Simulation summary

CaBiSbTiO6 (space group R3) by GGA-PBEsol (remark: doubtful: two programs disagree under PBEsol) → direction-averaged hole mass m_h (harmonic mean) 3.295 m_0
In2Ir2Sr (space group I4/mmm) by PBEsol + SOC → Drude plasma frequency 3.9 eV, rms Fermi velocity 0.55 ×10⁶ m/s, logarithmic average phonon frequency ω_log 9.2 meV, λ-weighted rms phonon frequency √⟨ω²⟩ 12 meV, λ⟨ω²⟩ 40 meV², phonon energy at which the cumulative electron-phonon coupling λ(ω) reaches half its total 8.3 meV
Ca2In (space group I4/mmm) by GGA-PBEsol → ρ_0λ within the basal plane 16.82 10⁻¹⁶ Ω m², ρ_0 × λ (∥ c) 13.23 10⁻¹⁶ Ω m²
Nb4O12V (space group P1) by r2SCAN+U shifted to the HSE06 gap → RI at 589 nm (along c) 2.23, index of refraction at 589 nm along a principal axis tilted 29° from b 2.29, RI at 589 nm (vibration direction 28° from a) 2.36
Ag2Ga3Mg (space group Cmmm) by r²SCAN → absorption cross section per particle volume (C_abs/V) for a small sphere immersed in water, 400 to 700 nm 8.4 μm²/μm³, absorption cross section per particle volume (C_abs/V) for a small sphere immersed in water, 700 to 1350 nm 1.5 μm²/μm³
ErMnNi4 (space group F-43m) by r²SCAN → Er 5d orbital occupancy per atom 2.7, normalized first moment of the occupied Er 5d projected density of states about E_F -2.80 eV, Mn 3d orbital occupancy per atom 5.5, normalized first moment of the occupied Mn 3d projected density of states about E_F -3.26 eV, Ni 3d orbital occupancy per atom 8.8, normalized first moment of the occupied Ni 3d projected density of states about E_F -1.99 eV
CClN (space group Pmmn) by PET-OMAD-S+D3(BJ) (machine-learned potential) → minimum optical phonon frequency ω_min at the Γ point (imaginary modes negative) 66.63 1/cm
niobium(IV) selenide (space group P63/mmc), -3% biaxial strain parallel to (0001), zero out-of-plane strain by r2SCAN+D3(BJ) → theoretical bandgap 0.0 eV; vs experiment: unstrained NbSe2 (P-6m2): band gap 0 eV (a metal, no gap)
AlIr2Ta (space group I4/mmm) by r²SCAN → E_f -0.8 eV atom⁻¹
CuK2Se4Ta (space group Fddd) by r2SCAN+rVV10 shifted to the HSE06 gap → refractive index n_a at 589 nm 2.59, refractive index at 589 nm for light polarized along b 2.43, RI at 589 nm (along c) 2.35
As2Cu3Fr3 (space group R-3m), H_{i}[0] defect, 32-site supercell, all Δμ = 0 relative to the elemental phases by PET-MAD-S 1.6 (machine-learned potential) → energy of formation 1.0 eV
LaO6Y3 (space group C2), F_{O} defect, growth environment most conducive to this defect, lattice site 4c (0.16, 0.41, 0.02) by r2SCAN with HSE06 band edges (remark: further charges may be stable) → formation energy for E_F in the middle of the band gap -1.20 eV
CaZrIr4Si4 (space group P4/mmm) by r²SCAN (remark: metallic, and in good metals electrons carry most of the heat) → bulk modulus divided by modulus of rigidity 1.72, longitudinal speed of sound 5.62 km/s, transverse sound velocity 3.22 km/s, average speed of sound 3.57 km/s, θ_D 422 K, κ_L,min 1.1 W m⁻¹ K⁻¹
MnTiTaO6 (space group P42nm) by r2SCAN+U (remark: has imaginary modes) → minimum phonon frequency (negative if imaginary) -103 1/cm, maximum phonon frequency 816 1/cm
DySe2Tl (space group R-3m), Dy_{i} defect by r2SCAN+rVV10 with HSE06 band edges → ZPL position for electron capture by a center of charge +2 1.17 eV, reorganisation energy λ for electron capture by a centre of charge +2 0.40 eV, mean energy of the phonons coupled to electron capture by a center of charge +2 8 meV, lower-bound estimate of the Huang–Rhys parameter S for electron trapping in charge state +2 52.2, classical electron capture barrier for charge state +2 0.37 eV, peak emission energy E_em for electron capture at charge +2 (if radiative) 0.77 eV
Ba2NiSi3 (space group P-62m) by r²SCAN → electron-phonon coupling strength 0.38, relative contribution of the three lowest phonon branches to λ 11 %, SC transition temperature (Tc) 0.15 K, T_c (anisotropic) 0.15 K, superconducting transition temperature from the McMillan formula 0.18 K, T_c^AD 0.18 K
KNaTeO3·3H2O (space group P31c), valence-band holes by HSE06 + SOC → (PF/τ)_max (300 K) 16 ×10¹⁰ W/(m K² s), (PF/τ)_max (600 K) 22 ×10¹⁰ W/(m K² s), (PF/τ)_max (900 K) 24 ×10¹⁰ W/(m K² s)
C6H14Bi2I8N2O4S2 (space group P21) by r2SCAN+rVV10 → n-type DOS effective mass 3.5 m_0, effective density of states at the conduction band edge at 300 K 1.6e+20 cm^-3, CB1–CB2 separation 0.01 eV, valence-band hole effective mass 3.0 m_0, valence band DOS mass 2.9 m_0, effective valence band density of states (300 K) 1.3e+20 cm^-3
Y5ScP6 (space group C2/m) by r²SCAN → Y 4d orbital occupancy per atom 2.0, Sc 3d orbital occupancy per atom 1.7, P 3p orbital occupancy per atom 4.0, normalized first moment of the occupied P 3p projected density of states about E_F -2.24 eV
Cr2Ni9Sn (space group P4/mmm) by r²SCAN → real part of the dielectric constant at a wavelength of 633 nm -12, Im(ε) at 633 nm 29
Al3Cs2F12Rb (space group R-3m) by r²SCAN → distance to the convex hull 0.0 meV atom⁻¹, cohesive energy (E_coh) 4.96 eV atom⁻¹, mass per unit volume 3.98 g/cm3
La2S6TiW (space group P-1), spin-paired calculation by r2SCAN+rVV10 → mass per unit volume 5.93 g/cm3, cohesive energy (E_coh) 5.82 eV atom⁻¹, DOS at E_F 0.529 per eV per atom
F5O2Sb3 (space group P2/c) by r2SCAN+rVV10 → mass per unit volume 5.01 g/cm3
BaMg2Sb2 (space group P-3m1), Ni_{Mg} defect by r2SCAN+rVV10 with HSE06 band edges → N_unpaired (q = +1) 3, N_unpaired (q = 0) 2, N_unpaired (q = -1) 1
ordered In0.25Al0.75Te (space group P63mc), for T = 600 K by r2SCAN+rVV10 → frequency below which phonons contribute 50% of κ_L 52 1/cm, frequency below which phonons contribute 90% of κ_L 87 1/cm
SiSe (space group Cmc21) by HSE06 → theoretical minimum direct energy gap 1.14 eV
C16H14N4S2 (space group Pc) by r2SCAN+rVV10 → electron effective mass along [010] 1.3 m_0, m_e* at 12° from the (100) plane normal 1.6 m_0, electron effective mass at 12° from the c axis 9.8 m_0
AsCNb2 MAX phase by BEEF-vdW (remark: the same as without the splitting, since it is a metal in BEEF-vdW) → maximum phonon frequency at Γ with the non-analytical term correction 597 1/cm
delafossite CuO2Sm, conduction-band electrons by r2SCAN + SOC → S at carrier concentration 1e+18 cm⁻³ and T = 600 K -638 μV/K, S at carrier concentration 1e+19 cm⁻³ and T = 600 K -441 μV/K, S at carrier concentration 1e+20 cm⁻³ and T = 600 K -248 μV/K, S at carrier concentration 1e+21 cm⁻³ and T = 600 K -93 μV/K
O6SrTeTi (space group P-31c) by r²SCAN → average frequency weighted by the Sr partial VDOS 124 1/cm, average frequency weighted by the Ti partial VDOS 314 1/cm, average frequency weighted by the Te partial VDOS 248 1/cm, average frequency weighted by the O partial VDOS 455 1/cm
Nb21S8 (space group I4/m), at 300 K by r²SCAN → 50% thermal conductivity accumulation frequency at 100 nm grain size 95 1/cm, 90% thermal conductivity accumulation frequency at 100 nm grain size 154 1/cm
Sr4Bi2O (space group I4/mmm) by r2SCAN+rVV10 → single-crystal elastic constant C11 90.7 GPa, single-crystal elastic constant C12 21.5 GPa, single-crystal elastic constant C13 22.7 GPa, single-crystal elastic constant C33 76.2 GPa, single-crystal elastic constant C44 25.0 GPa, single-crystal elastic constant C66 36.0 GPa